First-principles data

crystal	space group	case	experiment	method	cell volume per atom [A^3/atom]
AgSe2O5	C2/c	-	-	PBE+D3	17.4
rock-salt zirconium carbide	Fm3̄m, No. 225	-	volume = 12.98 Å³/atom (298 K, diffraction)	LDA	12.4
AgScSn	F4̄3m, No. 216	-	AgScSn (P-62m): volume = 20.94 Å³/atom (293 K, diffraction)	rSCAN	22.7
SbOF	Pca21	-	SbOF (Pnma): volume = 16.62 Å³/atom (diffraction)	r2SCAN+D4	15.8
ClF₄Rb	I4/mcm, No. 140	-	-	r2SCAN+rVV10	18.1
zinc-blende CdTe	F-43m	+1.5% uniaxial strain along [001]	unstrained CdTe (F-43m): volume = 34.01 Å³/atom (diffraction)	GGA-PBE	36.4
Ba₅O₄S	I4/m, No. 87	-	-	r2SCAN+rVV10	23.3
Pt2Si	I4/mmm	+0.75% uniaxial strain along [100]	unstrained Pt2Si (I4/mmm): volume = 15.49 Å³/atom (diffraction)	GGA-PBEsol	15.3
AgCuI₂	P4̄m2, No. 115	-	-	GGA-PBE	32.3
CoK₂O₃	C2/m, No. 12	-	-	r2SCAN+U	17.6
Cl₄O₈Tc₃V	Pm, No. 6	-	-	r2SCAN+rVV10	19.9
NaCl-type strontium oxide	-	-	volume = 14.99 Å³/atom (diffraction)	PBEsol+D3(BJ)	16.4
BaNiF6	R-3	-	-	r2SCAN+rVV10	12.8
BaCu₂SSe	I4mm, No. 107	-	-	r²SCAN	20.3
KSbSe₂	R3̄m, No. 166	-	KSbSe2 (P-1): volume = 30.48 Å³/atom (diffraction)	r2SCAN+rVV10	28.8
Tl2TiO3	Cmcm	-	-	r²SCAN	17.0
NaO₉Tc₃	P3̄m1, No. 164	-	-	r²SCAN	12.3
antifluorite lithium telluride	-	at 3 GPa	Li2Te (Fm-3m) at ambient pressure: volume = 22.93 Å³/atom (diffraction)	PBEsol+D3(BJ)	19.5
cubic gallium arsenide	-	at 1.5 GPa	GaAs (F-43m) at ambient pressure: volume = 22.59 Å³/atom (diffraction)	r²SCAN	22.3
D022 niobium trialuminide	-	-	-	GGA-PBE	16.0
AlB2-type niobium diboride	P6/mmm, No. 191	-	-	PBE+rVV10L	9.2
LaO₈Ta₂Y	P2, No. 3	-	-	GGA-PBE	13.4
La₂MgTiO₆ (lanthanum magnesium titanate)	P2₁/m, No. 11	-	La2MgTiO6 (P21/c): volume = 12.10 Å³/atom (diffraction)	GGA-PBEsol	12.1
MgO₂Zn	P4/mmm, No. 123	-	-	PBE+D3	9.7